Calculated properties

Within DFT-r2SCAN, monoclinic FrAlF4·2H2O (C2/c) is found to have an E above hull of 0.0 meV per atom, a mass density of 4.14 g/cm3 and a ΔH_f (incl. SOC) of -2.340 eV/atom.

C54 TiGe2 (Fddd) (+1% biaxial strain in the (010) plane) was studied in DFT-HSE06, where its average DOS within approximately ±0.2 eV of the Fermi level equals 0.281 states/eV per atom, its strain energy E_s equals 3.443 meV per atom and its mean biaxial stress (tension positive) equals 3.562 GPa.

O vacancy in Sr4Hf3SnO12 (P-1) (site 2i at 0.43 0.51 0.75) was studied in DD-RSH-CAM (remark: further charges may be stable), where its (2+/+) defect level above the top of the valence band equals 3.89 eV, its (2+/+) defect level below the bottom of the conduction band equals 3.38 eV, its (+/0) defect level above the top of the valence band equals 3.94 eV and its (+/0) defect level below the bottom of the conduction band equals 3.33 eV.

Within DFT-r2SCAN, monoclinic O4TaTb (C2/c) is found to have a Tb RMS displacement per axis at 298 K of 0.062 Å, a Ta RMS displacement per axis at 298 K of 0.057 Å and an O RMS displacement per axis at 298 K of 0.077 Å.

A 2D sheet of trigonal Hf2Se6Ti (P-31m) (2-layer-thick film) was studied in rVV10, where its energy of cleavage equals 0.42 J m⁻².

As measured, MnO3Ti (R3c) has an ordered moment of 3.9 μB (for Mn, at 2 K, by neutron diffraction). LiNbO3-type MnO3Ti was studied in DFT-HSE06, where its max. atomic moment equals 4.18 Bohr magnetons, its magnetization equals 0.00 T and its E(lowest non-FM order) − E(FM) equals -25 meV per magnetic atom.

Within DFT-r2SCAN, orthorhombic AuBCaPt2 (Pmm2) is found to have an E_form of -0.64 eV/atom.

Si_B in c-BN was studied in DFT-HSE06, where its magnetic moment (q = +1) equals 0 Bohr magnetons and its magnetic moment (q = -1) equals 0 Bohr magnetons.